Calculated properties

Within HSE06@PBE, aluminum nitride (+1% biaxial strain in the (0001) plane) is found to have a calculated minimum direct energy gap of 5.306 eV. Experiment gives unstrained AlN (P63mc) a band gap of 6.0 eV (direct).
cubic BAs in F-43m (at 10 GPa) was studied in hybrid DFT (HSE06), where its calculated minimum direct energy gap equals 4.226 eV. Experimentally, BAs (zinc blende, F-43m) at ambient pressure has a smallest direct gap of 4.12 eV (300 K, spectroscopic ellipsometry).